Computed values

| Compound | Symmetry | Case | Method | Remark | Result | measured |
|---|---|---|---|---|---|---|
| Cl6 Na1 Ru1 | #166 | - | r²SCAN+rVV10 | - | net magnetization 0.00 μB per atom | - |
| WInO4 | Cmmm | neutral In-on-W antisite, 24-atom cell, from the pure elements | optB88-vdW | doubtful: it includes the strain energy of another functional's geometry | formation enthalpy 1.59 eV | - |
| Ba1 Pd1 Pt1 Sn2 | #119 | - | r2SCAN | - | closest Pd–Sn contact distance 2.67 Å; closest Pt–Sn contact distance 2.67 Å; closest Ba–Pd contact distance 3.66 Å | - |
| Fe4 Zn3 | #139 | - | r2SCAN | - | shortest Fe–Fe distance 2.43 Å; closest Fe–Zn contact distance 2.59 Å | - |
| RbBeSnCl5 | C2/c | - | HSE06 | - | computed minimum direct band gap 3.81 eV; computed band gap with SOC 3.50 eV; computed minimum direct band gap with spin-orbit coupling 3.75 eV | - |
| Bi3 Li1 O12 Ra4 | #229 | - | r2SCAN | - | electron DOS mass m$_{de}$ 0.30 m_0; effective density of states in the conduction band at 300 K 4.2e+18 per cm³; splitting between the lowest and second-lowest conduction bands 3.47 eV; m$_{h}$ 3.2 m_0; m$_{dh}$* 9.4 m_0; valence-band effective DOS at 300 K 7.2e+20 per cm³ | - |
| cubic ThO$_{2}$ | - | - | PET-OMat (a learned potential that was trained on PBE), at its own relaxed structure and not DFT's | - | cell volume per atom 14.8 Å3/atom | volume = 14.57 Å³/atom (diffraction) |
| copper zinc silicon sulfide (010)/hexagonal molybdenum ditelluride (0001) heterostructure | - | - | r²SCAN+rVV10 with HSE06 band edges | - | VBO (Cu$_{2}$ZnSiS$_{4}$ relative to MoTe$_{2}$) -0.12 eV; CBO (Cu$_{2}$ZnSiS$_{4}$ relative to MoTe$_{2}$) 1.37 eV | - |